Calculated properties

Within r2SCAN+rVV10, P2S3 in Pmn21 (at 300 K) is found to have a size of cubic forces relative to harmonic forces in per cent for classical thermal motion of 16, a percent of heat-carrying phonon scattering due to four-phonon processes of 8 and a percentage of κ_lat carried by phonon coherences of 4.
Cu2S in P6322 was studied in r2SCAN, where its volume equals 15.8 Å^3/atom. Experimentally, Cu2S (P43212) has a volume of 15.02 Å³/atom (diffraction).
BaCuLaSTe2 in Cmcm was studied in r2SCAN+rVV10, where its theoretical direct band gap equals 1.39 eV and its theoretical band gap with SOC equals 0.84 eV.
Ge on the Si site neighboring a native O interstitial in alpha-quartz O2Si was studied in PBE0, where its complex binding energy (Ge_Si⁰ + O_i⁰ → (Ge_Si-O_i)⁰, positive if bound) equals 0.06 eV.